DFT results

When NiScAs (P63mc) is calculated with r²SCAN, the cell volume per atom is 15.4 Å³/atom.

When HfMgN2 (P3m1) is calculated with r²SCAN, the cell volume per atom is 12.4 Å³/atom.

We ran r²SCAN on AgTi2S4 (Fd-3m) and found that its cell volume per atom is 19.6 Å³/atom.

When ZrSe2 (R-3m) is calculated with r²SCAN+D3(BJ), the cell volume per atom is 26.2 Å³/atom.

We ran r²SCAN on PdFe2Zr8 (C2/m) and found that its cell volume per atom is 20.1 Å³/atom.

We ran r²SCAN+rVV10 on TiZrSe3Te (Cm) (-2% (100) biaxial strain) and found that its cell volume per atom is 24.7 Å³/atom.

We ran r²SCAN on Au2PtSc (I4/mmm) and found that its cell volume per atom is 17.1 Å³/atom.

We ran HISS on Mn4Fe (I4/m) (under an applied pressure of 4 GPa) and found that its cell volume per atom is 16.3 Å³/atom.

When HfIn2SiO7 (Cm) is calculated with r²SCAN, the cell volume per atom is 13.5 Å³/atom.

We ran r²SCAN0 on LuLa3Se6 (Pnnm) and found that its cell volume per atom is 27.3 Å³/atom. When LuLa3Se6 (Pnnm) is measured, the volume is 26.68 Å³/atom (193 K, diffraction).

We ran rev-vdW-DF2 on HgSbP (P3m1) and found that its cell volume per atom is 25.0 Å³/atom.

When Th4N4BrCl3 (I4mm) is calculated with vdW-DF-cx, the cell volume per atom is 19.4 Å³/atom.

We ran r²SCAN on Li3CuU2Se6 (P-1) and found that its cell volume per atom is 23.5 Å³/atom.

We ran rev-vdW-DF2 on Ga2Bi2Se5 (P-3m1) and found that its cell volume per atom is 25.4 Å³/atom.

When V2InTl3F9 (C2/m) is calculated with r²SCAN+U, the cell volume per atom is 16.7 Å³/atom.

When AlIn3P2As2 (C2) is calculated with r²SCAN+SOC, the cell volume per atom is 25.5 Å³/atom.

When Al3CuCo3 (R3m) (uniaxial strain ε = -1.5% along [0001]) is calculated with PET-OMat-S (machine-learned potential), the cell volume per atom is 12.6 Å³/atom.

When CuPdSc2 (Fm-3m) is calculated with r²SCAN, the cell volume per atom is 17.5 Å³/atom.

When Sr2ZnHg3Al4 (Amm2) is calculated with HSE, the cell volume per atom is 23.0 Å³/atom.

We ran OFR2 on In2BeSiN4 (I-42m) and found that its cell volume per atom is 11.7 Å³/atom.

We ran r²SCAN+SOC on η-Hf3N2 and found that its cell volume per atom is 13.8 Å³/atom.

We ran r²SCAN on Ba24Sr5 (Cm) and found that its cell volume per atom is 65.0 Å³/atom.

We ran r²SCAN on Mn3NiNa4S8 (R-3m) and found that its cell volume per atom is 17.9 Å³/atom.

We ran MACE-MPA-0 (machine-learned potential) on ordered Hf0.5Zr0.5O2 (P4/nbm) and found that its cell volume per atom is 11.3 Å³/atom.